Computed values

| Crystal | Symmetry | expt. | Method | G [GPa] | Young's modulus [GPa] | Poisson's coefficient ν | ρ_calc [g cm⁻³] | Bulk modulus [GPa] | Universal anisotropy index A^U |
|---|---|---|---|---|---|---|---|---|---|
| tetragonal Mg2Zr2Ag | I4/mmm, no. 139 | - | r²SCAN | 36.3 | 92.8 | 0.28 | 5.33 | 69.9 | 1.2 |
| Y6C2N | C2/m | - | r2SCAN+rVV10 | 35.6 | 91.7 | 0.29 | 4.76 | 70.9 | 2.9 |
| triclinic NaFe2(HPO4)(PO4) | P-1, no. 2 | - | r2SCAN+U | 14.2 | 37.8 | 0.34 | 2.94 | 35.4 | 1.8 |
| triclinic Li2Cu5Si4O14 | P-1, no. 2 | - | r²SCAN | 51.4 | 127 | 0.24 | 4.10 | 63.4 | 2.3 |
| β-platinum dioxide | Pnnm, no. 58 | PtO2 (Pa-3): bulk modulus = 314 GPa; PtO2 (phase not stated): density = 10200 kg/m³, or 10.2 g/cm³ (298 K) | r²SCAN | 99.3 | 261 | 0.32 | 11.7 | 234 | 1.8 |
| LaNiZn4 | P-6m2 | - | r²SCAN | 41.6 | 109 | 0.30 | 7.50 | 92.1 | 0.17 |
| triclinic Mg6Ni | P-1, no. 2 | - | r²SCAN | 29.6 | 73.3 | 0.24 | 2.47 | 46.4 | 2.8 |
| tetragonal Pd2CuGa | I4/mmm, no. 139 | - | r²SCAN | 59.6 | 160 | 0.35 | 10.5 | 175 | 1.0 |